Pb4Sn2Te5Se (C2/m) / PET-OMAD-S (machine-learned potential) / volume: 31.8 Å³/atom
wulfenite (PbMoO4) (I4_1/a) / HSEsol / volume: 14.6 Å³/atom [measured: volume = 14.90 Å³/atom (diffraction)]
Ba2MgH6 (Fm-3m) / PBEsol+D3(BJ) / volume: 13.4 Å³/atom
TbIrGe (Pnma) / r²SCAN / volume: 18.7 Å³/atom
Ca3Zn2Ga (P-3m1) / r²SCAN / volume: 24.4 Å³/atom
AgSn2Se3 (C2/m), C2/m-ordered / GGA-PBEsol / volume: 23.6 Å³/atom
rock-salt ScSe, (110) biaxial strain, ε = +1.5% / r2SCAN-L / volume: 20.7 Å³/atom [measured: unstrained ScSe (Fm-3m): volume = 20.09 Å³/atom (diffraction)]
Rb2Ag2NpSe4 (C2/m) / r2SCAN+rVV10 / volume: 27.7 Å³/atom
Mg6PdIn5 (Cmmm) / r²SCAN / volume: 21.3 Å³/atom
bromoform (CHBr3) (P6_3), at 2 GPa / rVV10 / volume: 20.8 Å³/atom
Zr4V2C3 (P31m) / mBEEF / volume: 14.9 Å³/atom
InGa2Te3 (C2/m) / r²SCAN / volume: 34.0 Å³/atom
Li2MnOF3 (P4_1) / r2SCAN+U / volume: 10.2 Å³/atom
umangite (Cu3Se2) / r²SCAN / volume: 17.3 Å³/atom [measured: volume = 17.56 Å³/atom (diffraction)]
Cs3ZnCl5 (I4/mcm) / r2SCAN+rVV10 / volume: 33.1 Å³/atom [measured: volume = 34.39 Å³/atom (292 K, diffraction)]
SNF (P-421c) / r2SCAN+D3(BJ) / volume: 14.4 Å³/atom
Sc4HfN4 (I4/m) / r²SCAN / volume: 12.8 Å³/atom
Ti6TaSiC4 (P-6m2) / r2SCAN+rVV10+SOC / volume: 12.4 Å³/atom
W3(PO4)2(P2O7)3 (P-3c1) / r2SCAN+rVV10 / volume: 13.4 Å³/atom
Mg3Zr4N7 (Cmmm) / r2SCAN+rVV10 / volume: 11.4 Å³/atom
Ca2MgNi4As3 (P-4m2) / r²SCAN / volume: 16.3 Å³/atom
TaNbGe (Fmmm) / GGA-PBEsol / volume: 16.6 Å³/atom
Be3AlPSe3 (R3m) / HSE / volume: 18.1 Å³/atom
LaIrGa2Al4 (P4/mmm) / r²SCAN / volume: 18.8 Å³/atom
Th3P4-type U3As4 (I-43d) / r²SCAN / volume: 22.8 Å³/atom
LiTi3Se6 (P-3m1) / r2SCAN+rVV10 / volume: 20.6 Å³/atom
ZnHgTe2 (P3m1), +3% biaxial strain in the (11-20) plane / r²SCAN / volume: 33.1 Å³/atom
YBO3 (R-3c) / r2SCAN+U / volume: 11.9 Å³/atom [measured: YBO3 (Cmcm): volume = 10.89 Å³/atom (diffraction)]
TeO2 (P4_2/mnm) / HSE / volume: 14.3 Å³/atom [measured: volume = 14.50 Å³/atom (diffraction)]
ZrPt2S2Se4 (P3m1) / r2SCAN+D3(BJ) / volume: 21.8 Å³/atom
chalcopyrite AgGaSe2 (I-42d) / HSE / volume: 25.1 Å³/atom [measured: volume = 24.42 Å³/atom (diffraction)]
Ti6MoAl5 (Cmmm) / r²SCAN / volume: 15.9 Å³/atom